Compound; Symmetry; measured; Functional; r2SCAN phonon thermal conductivity in the a direction at 300 K from Boltzmann transport theory [W/m-K]; Component of the lattice thermal conductivity tensor along b at 300 K (DFT-r2SCAN, BTE) [W/m-K]; κL along c at 300 K (r2SCAN-BTE) [W/m-K]; Phonon mean free path at 50% cumulative lattice thermal conductivity at 300 K (BTE, r2SCAN) [nm]; Tr(κL)/3 of the isotopically pure material at 300 K (BTE, r2SCAN functional) [W/m-K]; 4ph scattering rate Γ_4ph normalised by the total rate for heat-carrying modes at 300 K (BTE with r2SCAN force constants) [%]
Al8SbAs7; F-43m, No. 216; -; r2SCAN; 56.69; 56.69; 56.69; 423.1; 57.32; 13.2
CdSiP2; I-42d; thermal conductivity = 13.6 W/(m K) (chalcopyrite, single crystal), thermal conductivity = 13.6 W/(m K) (295 K); r2SCAN; 13.09; 13.09; 12.00; 390.6; 13.06; 11.8